Calculated properties

Pm-3m FeNi3(100) on Pm-3m CsPbF3(100) was studied in r²SCAN+rVV10, where its minimum interfacial distance equals 2.01 Å and its interface dipole barrier equals 1.45 eV.
Within r²SCAN+rVV10, W2TiSi2C5 (R3m, no. 160) (+3% uniaxial strain along [0001]) is found to have a calculated band gap of 0.00 eV.
Within r2SCAN meta-GGA, LaPt2Zn3 (P6/mmm, no. 191) is found to have an imaginary part of the interband dielectric function at 3 eV of 8.8 and an imaginary part of the interband dielectric function at 5 eV of 8.7.
double perovskite tricalcium tungstate was studied in HSEsol, where its average volume per atom equals 12.5 Å³/atom. Measurements on it find a volume of 12.91 Å³/atom (diffraction).
ScAu4 (I4/m, no. 87) was studied in r2SCAN meta-GGA, where its ρ (I ∥ a) at 300 K equals 11 uOhm cm and its ρ_c(300 K) equals 11 uOhm cm.
Be4Al3Si5C7N3 (R3m, no. 160) was studied in r²SCAN+rVV10, where its calculated smallest direct band-gap energy E_g,dir equals 2.56 eV.
Within r2SCAN meta-GGA, Ag3Zn13 (Amm2, no. 38) is found to have an intraband plasma frequency of 7.73 eV, a root mean square (RMS) electron velocity on the Fermi surface of 10.5 ×10⁵ m/s, a ρλ of 9.40 ×10⁻¹⁶ Ω m², an ω_p,min of 7.57 eV, a largest principal plasma frequency of 7.95 eV and a ρ_0λ along the best axis of 8.95 ×10⁻¹⁶ Ω m².
Holes in RuMo2Se4 (P-1) was studied in HSE06+SOC, where its absolute Seebeck coefficient S(T = 900 K) at doping level N = 1e+18 cm⁻³ equals 424 uV/K, its absolute Seebeck coefficient S(T = 900 K) at doping level N = 1e+19 cm⁻³ equals 413 uV/K, its absolute Seebeck coefficient S(T = 900 K) at doping level N = 1e+20 cm⁻³ equals 232 uV/K and its absolute Seebeck coefficient S(T = 900 K) at doping level N = 1e+21 cm⁻³ equals 99 uV/K.